YbNiIn2 (space group Cmcm) by r²SCAN → volume per atom 21 Å^3/atom; vs expt.: volume 21.08 Å³/atom (diffraction)
Ti2W5Tc intermetallic (space group #123) by a learned potential, harmonic, on a structure that the potential relaxed and DFT didn't → MLIP-predicted lowest ω_opt(Γ) (< 0 if imaginary) 65 cm-1, ω_max(Γ) (MLIP, no LO-TO splitting) 311 cm-1, minimum phonon frequency over cell-doubling q-points with a machine-learned interatomic potential (negative values denote imaginary frequencies) 24 cm-1, largest imaginary phonon frequency from a machine-learning potential (given as negative, 0 if none) 0 cm-1, highest phonon frequency from a machine-learned interatomic potential 311 cm-1, ⟨ω_ph⟩ (ML potential) 183 cm-1